When CoIn2SnO6 (#146) is calculated with r2SCAN+U, the vibrational entropy (50 K) is 11 J/(mol K), the vibrational entropy (100 K) is 47 J/(mol K), the vibrational entropy (200 K) is 128 J/(mol K), the vibrational entropy (298 K) is 199 J/(mol K), the vibrational entropy (600 K) is 351 J/(mol K) and the vibrational entropy (1000 K) is 473 J/(mol K). We ran r2SCAN+rVV10 on 2H-MoS2 (P63/mmc) and found that its isochoric heat capacity (50 K) is 7.2 J/(mol K), its isochoric heat capacity (100 K) is 24.0 J/(mol K), its isochoric heat capacity (200 K) is 51.3 J/(mol K), its isochoric heat capacity (298 K) is 62.4 J/(mol K), its isochoric heat capacity (600 K) is 71.4 J/(mol K) and its isochoric heat capacity (1000 K) is 73.5 J/(mol K). When it is measured, the heat capacity is 63.6 J/(mol K) (298.15 K, evaluated compilation).